Calculated properties

Formula  Symmetry  System  Method  Calculated E_gap [eV]  measured
CoPtIrAl3  P4mm  -  DFT-r2SCAN  0.00  -
K2S  Fm-3m  +1% uniaxial strain along [111]  GW (G₀W₀@LDA)  4.11  -
TaTe4I  P-1  -  DFT-HSE06  0.68  -
AuAlGeSe4  Pc  -  DFT-HSE06  2.18  -
KAuTe  P63/mmc  -  r2SCAN+rVV10  0.00  -
Ca3(CN2)Te2  C2/m  -  DFT-HSE06  2.21  -
cristobalite SiO2  P41212  -  HSE06@PBE  7.64  SiO2 (phase not stated): band gap 9.0 eV (300 K)
InOCl  P213  -  HSEsol  2.85  -
LaRh3B  Pm-3m  -  DFT (LDA)  0.00  band gap 0 eV (a metal, no gap)
CdGeAs2  Aem2  -  rVV10  0.00  CdGeAs2 (I-42d): band gap 0.53 eV (0 K)
KLi2NbO4  I-42m  -  r2SCANh  6.40  -
TiSiO4  P2  -  revPBE  4.07  -